Simulation summary

rock-salt LiCl by DFT-PBEsol => polycrystalline shear modulus G 23.7 GPa, aggregate Young's modulus 58.1 GPa, isotropic Poisson's ratio 0.225, elastic stiffness c11 63.6 GPa, elastic stiffness c12 21.1 GPa, elastic stiffness c13 21.1 GPa [experiment: shear modulus 20.04 GPa (rock salt, 300 K, Hill average of measured single-crystal constants, ultrasonic pulse), Young's modulus 47.97 GPa (NaCl structure, polycrystal, 298 K, Voigt-Reuss-Hill average of single-crystal constants, from single-crystal elastic constants), Poisson's ratio 0.245 (298 K), C11 49.27 GPa (single crystal, 295 K), C12 22.8 GPa (single crystal, 300 K)]
Zn2OS (space group I-42d, No. 122), vanadium-for-Zn substitution by r²SCAN with HSE06 band edges => trap level E_t − E_v (3+/2+) 0.09 eV, trap depth E_c − E_t (3+/2+) 2.47 eV, trap level E_t − E_v (2+/1+) 0.89 eV, trap depth E_c − E_t (2+/1+) 1.67 eV, trap level E_t − E_v (1+/0) 2.54 eV, donor ionization energy (1+/0) 0.01 eV
IrTi2WO8 (space group Cmm2, No. 35), +1.5% uniaxial strain along [001], other dimensions held by DFT-r2SCAN => D(E) averaged from about 0.4 eV below to about 0.4 eV above E_F 0.253 states/eV per atom, strain energy E_s 2.650 meV atom⁻¹, uniaxial normal stress (compression negative) 5.633 GPa
In3AsP2 (space group Cc, No. 9) by DFT-HSE06 => smallest vertical energy difference, up to 5 eV, between the electron band and the next band near the conduction band edge in HSE06 0.82 eV
BaSn3 (space group P63/mmc) by DFT-r2SCAN => highest phonon energy ħω_max 18 meV
double perovskite NbDySr2O6, vacant O site (VO), site 4e at 0.18 0.02 0.27 by DFT-HSE06 (remark: further charges may be stable; 4f levels left out) => trap level E_t − E_v (2+/1+) 3.62 eV, trap depth E_c − E_t (2+/1+) 1.25 eV, trap level E_t − E_v (1+/0) 4.37 eV, donor ionization energy (1+/0) 0.50 eV
NbPd3Al2 (space group P4/mmm) by DFT-r2SCAN => main component V_zz of the EFG tensor at Nb -0.93 ×10²¹ V/m², quadrupole asymmetry parameter for niobium 0.00, magnitude of e²qQ/h at the Nb site 7.17 MHz, highest Nb NQR frequency 1.20 MHz, main component V_zz of the EFG tensor at Al -0.07 ×10²¹ V/m², quadrupole asymmetry parameter for aluminum 0.00
AuSe2 (space group P63/mmc) by DFT-PBEsol => out-of-plane (c-axis) ρλ product 8.420 10⁻¹⁶ Ω m²